DFT results

According to r²SCAN+rVV10, the strontium bismuth telluride Sr4BiTe3 [Pm-3m, No. 221] has a magnetic moment at the Bi site of 0.06 μB.
At the r²SCAN level, Na3Zn2O4 [Pnnm] shows a magnetic moment at the Zn site of 0.04 μB.
At the r²SCAN level, the potassium strontium mercury fluoride K2SrHgF8 [P2/m, No. 10] shows a magnetic moment at the Hg site of 0.52 μB.
According to r²SCAN, the magnesium zinc niobium oxide Mg30ZnNbO32 [P4/mmm, No. 123] has a magnetic moment at the Nb site of 1.43 μB.
At the r²SCAN+U level, K5CrO4F2 [Amm2, No. 38] shows a magnetic moment at the Cr site of 0.78 μB.
According to r²SCAN, the Rh-Pd-Pt compound Rh6PdPt2 [P4_2/mnm, No. 136] has a magnetic moment at the Pd site of 0.04 μB and a magnetic moment at the Pt site of 0.04 μB.
According to r²SCAN, the Sc-Hf-Al compound ScHf2Al2 [P4/mbm, No. 127] has a magnetic moment at the Sc site of 0.13 μB and a magnetic moment at the Hf site of 0.04 μB.
According to r²SCAN+rVV10, PuO2(IO3)2 [P21/c] has a magnetic moment at the Pu site of 1.65 μB.
According to r²SCAN, the calcium iron ruthenium silicide CaFeRuSi2 [I-4m2, No. 119] has a magnetic moment at the Fe site of 2.34 μB, a magnetic moment at the Ru site of 0.10 μB and a magnetic moment at the Si site of -0.06 μB.
At the r²SCAN+U level, K4CuV5O15Cl [P4] shows a magnetic moment at the Cu site of 0.75 μB.
At the r²SCAN level, the cesium potassium europium fluoride Cs2KEuF6 [P-1, No. 2] shows a magnetic moment at the Eu site of 5.87 μB.
At the r²SCAN level, the Ti-Fe-Pt compound Ti4Fe3Pt [P4/mmm, No. 123] shows a magnetic moment at the Ti site of -0.67 μB and a magnetic moment at the Pt site of 0.14 μB.
At the r²SCAN level, Sc2CoNiC [P4/mmm] shows a magnetic moment at the Sc site of -0.05 μB, a magnetic moment at the Co site of 1.05 μB and a magnetic moment at the Ni site of 0.60 μB.
According to r²SCAN+rVV10, Eu2OI2 [Ibam, No. 72] has a magnetic moment at the Eu site of 6.66 μB and a magnetic moment at the O site of -0.08 μB.
According to r²SCAN+U, BaCu(SeO3)2 [Pmn2_1, No. 31] has a magnetic moment at the Cu site of 0.71 μB.
At the r²SCAN level, the nickel tantalum selenide Ni2Ta11Se8 [Pnnm, No. 58] shows a magnetic moment at the Ni site of 0.13 μB.
According to r²SCAN+U, VO2 [Pca21] has a magnetic moment at the V site of 0.84 μB.
At the r²SCAN level, the V-Fe-Ni compound VFe2Ni6 [C2/m, No. 12] shows a magnetic moment at the V site of -1.22 μB and a magnetic moment at the Fe site of 2.95 μB.
According to r²SCAN+U, the barium copper iron oxide Ba3CuFe2O9 [C2/m, No. 12] has a magnetic moment at the Cu site of 0.44 μB and a magnetic moment at the Fe site of 3.18 μB.
At the r²SCAN+rVV10 level, the potassium protactinium plutonium selenide K2PaPuSe4 [P2/m, No. 10] shows a magnetic moment at the Pa site of 1.23 μB and a magnetic moment at the Pu site of 5.10 μB.
According to r²SCAN, the calcium europium copper oxide CaEu2Cu2O6 [C2/c, No. 15] has a magnetic moment at the Eu site of 6.11 μB and a magnetic moment at the Cu site of 0.51 μB.
At the r²SCAN+U level, the cesium zinc plutonium fluoride Cs2Zn3PuF12 [C2/m, No. 12] shows a magnetic moment at the Pu site of 3.52 μB.
At the r²SCAN level, NiPd14Zn [Amm2] shows a magnetic moment at the Ni site of 1.21 μB.
According to r²SCAN, the Ti-Co-Ag compound Ti8CoAg3 [P4/mmm, No. 123] has a magnetic moment at the Co site of 1.19 μB.
According to r²SCAN, the Fe-Pt-Au compound Fe5Pt4Au [P4/mmm, No. 123] has a magnetic moment at the Au site of 0.06 μB.
At the r²SCAN level, the Fe-Ni-Rh-Pd compound FeNiRhPd [Pmmm, No. 47] shows a magnetic moment at the Fe site of 3.40 μB, a magnetic moment at the Ni site of 0.98 μB, a magnetic moment at the Rh site of 0.89 μB and a magnetic moment at the Pd site of 0.39 μB.
According to r²SCAN+U, the copper manganese chromium oxide Cu2MnCr3O8 [R-3m, No. 166] has a magnetic moment at the Cu site of -0.35 μB, a magnetic moment at the Mn site of 2.85 μB and a magnetic moment at the Cr site of 2.42 μB.
According to r²SCAN, the scandium magnesium telluride Sc6MgTe2 [P-62m, No. 189] has a magnetic moment at the Mg site of 0.03 μB.
At the r²SCAN+U level, Li2NiP4O12 [Cc, No. 9] shows a magnetic moment at the Ni site of 1.74 μB.
According to r²SCAN+U, the cesium sodium neptunium chloride CsNaNpCl6 [P-31c, No. 163] has a magnetic moment at the Np site of 2.88 μB.
At the r²SCAN level, 3R-AgNiO2 [R-3m] shows a magnetic moment at the Ag site of -0.03 μB and a magnetic moment at the Ni site of 0.98 μB. When AgNiO2 (2H delafossite, charge-ordered tripled cell, P6322) is measured, the ordered moment is 1.552 μB (for Ni, 4 K, neutron powder diffraction).
At the r²SCAN level, the nickel palladium nitride Ni6Pd2N [Fm-3m, No. 225] shows a magnetic moment at the Ni site of 0.66 μB, a magnetic moment at the Pd site of 0.34 μB and a magnetic moment at the N site of 0.05 μB.